Calculated properties

1. H-phase Ti₂AlN(0001) with a face-centered cubic Al(111) overlayer: r2SCAN+rVV10 work of separation 3.96 J/m², shortest distance across 2.61 Å, contact potential -0.706 eV
2. Li2MgPb [Fm-3m]: DFT (r2SCAN) states at the Fermi level per eV per atom of its element (Pb 6s) 0.022, states at the Fermi level per eV per atom of its element (Pb 6p) 0.55
3. tetragonal LaOF [P4/nmm], electrons: r2SCAN+SOC Seebeck coefficient at 600 K (doping 1e+18 per cm³) -842 μV/K, Seebeck coefficient at 600 K (doping 1e+19 per cm³) -644 μV/K, Seebeck coefficient at 600 K (doping 1e+20 per cm³) -445 μV/K, Seebeck coefficient at 600 K (doping 1e+21 per cm³) -249 μV/K
4. eta2-CuAl, (1 0 1̄) slab: DFT (r2SCAN) surface energy 1.45 J/m2
5. K₂Ga₂As₃ [P2₁/c]: PET-OMAD-S (machine-learned potential) volume 25.8 Å³/atom [experimental value: volume 25.95 Å³/atom (diffraction)]
6. RbAcTe2O8 [C2/m]: DFT (r2SCAN) field gradient Vzz (Rb) 4.94 ×10²¹ V/m², field gradient's asymmetry (Rb) 0.30, quadrupole coupling size (Rb) 16.0 MHz, highest NQR line (Rb) 8.10 MHz, field gradient Vzz (Ac) 23.6 ×10²¹ V/m², field gradient's asymmetry (Ac) 0.35
7. PdNi₂CoIn₂ [Cmmm]: PBEsol+SOC magnetic moment 0.46 μB/atom
8. HfCoAs [Pnma]: DFT (r2SCAN) formation energy -0.77 eV/atom
9. LaNiTeO6 [C2]: r2SCAN+U hole mass (at 14° from [10−1]) 4.0 m_e, hole mass (along b) 5.8 m_e, hole mass (at 14° from [101]) 6.3 m_e
10. C34H54S2 [P-1]: HSE06+D3 lattice constant a 4.086 Å, lattice constant b 5.867 Å, lattice constant c 31.10 Å, density 1.187 g/cm³, mean distance to the nearest neighbour 1.127 Å
11. Y₆BiSb₂Se₃ [C2/m]: r2SCAN+rVV10 reflectance (450 nm) 35 %, reflectance (550 nm) 28 %, reflectance (633 nm) 27 %, reflectance (650 nm) 27 %
12. Ca₂NbN₃ [C2/c]: r2SCAN+SOC undoped Seebeck coefficient (900 K) -86 μV/K
13. Cu₂CrScO₄ [C2/m]: HSEsol calculated band gap 3.34 eV
14. RaClF [P4/nmm]: r2SCAN+rVV10 nearest neighbours (Ra–F) 2.72 Å, nearest neighbours (Ra–Cl) 3.28 Å
15. Mg4Te3Se [P-43m]: r2SCAN+rVV10 bulk modulus 41 GPa
16. matlockite-type BaClF [P4/nmm]: r2SCAN shifted to the HSE06 gap onset of direct absorption at 1 per μm 7.57 eV, calculated onset above band gap 0.73 eV, onset of direct absorption at 10 per μm 8.16 eV, direct absorption at 589 nm 0.00 per μm, efficiency of an ideal solar cell 0.5 μm thick by direct absorption 0.0 %
17. C₂₂H₁₉NOSe [P1]: r2SCAN+rVV10 calculated smallest direct gap 2.322 eV
18. Y₂MgAl₂ [Cmmm]: DFT (r2SCAN) (remark: metallic, and in good metals electrons carry most of the heat) bulk over shear modulus 1.36, longitudinal sound speed 5.70 km/s, transverse sound speed 3.47 km/s, mean sound speed 3.83 km/s, Debye temperature 396 K, minimum lattice thermal conductivity 0.84 W/(m K)
19. C₁₂H₆Br₄ [C2/c]: hybrid DFT (HSE06) calculated band gap 3.98 eV
20. BiRhSe [P2₁3]: DFT (r2SCAN) vibrational free energy (50 K) 27 meV/atom, vibrational free energy (100 K) 23 meV/atom, vibrational free energy (200 K) 3 meV/atom, vibrational free energy (298 K) -29 meV/atom, vibrational free energy (600 K) -169 meV/atom, vibrational free energy (1000 K) -414 meV/atom
21. BaIrBi₃ [Pmn2₁]: r2SCAN+rVV10 interband ε2 (3 eV) 15, interband ε2 (5 eV) 7.9
22. LiTiO₂ [I4₁/amd]: G0W0@r2SCAN narrowing of the bands at the Fermi level by G0W0 from r2SCAN 6 %, occupied bandwidth by G0W0 from r2SCAN 1.13 eV, quasiparticle weight Z at the Fermi level by G0W0 from r2SCAN 0.574
23. trigonal Mg₃Sb₂(0001) with a rhombohedral Bi(0001) overlayer: r2SCAN+rVV10 shortest distance across 3.00 Å, interface dipole 0.466 eV
24. CaS₂C₂O₆F₆ [R3̄], -2.4% equibiaxial strain in (0001): HSE06+D3(BJ) calculated band gap 8.72 eV
25. spinel ZnAl₂S₄, Zn-site In, growth conditions giving the lowest defect formation energy: r2SCAN with HSE06 band edges formation energy with Fermi level at valence band top (charge +1) -1.72 eV, formation energy with Fermi level at valence band top (charge 0) 1.43 eV, formation energy with Fermi level at valence band top (charge -1) 4.37 eV
26. Mg₂Pd₃In [P3̄m1]: DFT (r2SCAN) reflectance (450 nm) 40 %, reflectance (550 nm) 58 %, reflectance (633 nm) 72 %, reflectance (650 nm) 75 %
27. rhombohedral MoS₂(0001)/tetragonal LaCuOSe(102): r2SCAN+rVV10 with HSE06 band edges valence offset (film less substrate) -0.523 eV, conduction offset (film less substrate) -1.74 eV
28. TiCuGaSi [P4/nmm]: DFT (r2SCAN) field gradient Vzz (Ti) 0.13 ×10²¹ V/m², field gradient's asymmetry (Ti) 0.00, quadrupole coupling size (Ti) 0.749 MHz, highest NQR line (Ti) 0.161 MHz, field gradient Vzz (Cu) -0.11 ×10²¹ V/m², field gradient's asymmetry (Cu) 0.00
29. NaTlMnCl₄ [P2₁/m]: r2SCAN+U+rVV10 band centre from the valence band top (filled shells, Cl 3p) -2.01 eV
30. Ga₄O₃ [R3̄m]: DFT (r2SCAN) volume 14.8 Å³/atom
31. V₂FeCo [P4/mmm]: DFT (r2SCAN) absorption of a small sphere in water (400 to 700 nm) 8.5 μm²/μm³, absorption of a small sphere in water (700 to 1350 nm) 4.2 μm²/μm³
32. ZrPt₄Al₃ [R3̄m]: DFT (r2SCAN) electrons per atom (filled shells, Zr 4d) 2.9, band centre from the Fermi level (filled shells, Zr 4d) -2.81 eV, electrons per atom (filled shells, Pt 5d) 9.0, band centre from the Fermi level (filled shells, Pt 5d) -4.41 eV, electrons per atom (filled shells, Al 3p) 2.2, band centre from the Fermi level (filled shells, Al 3p) -4.83 eV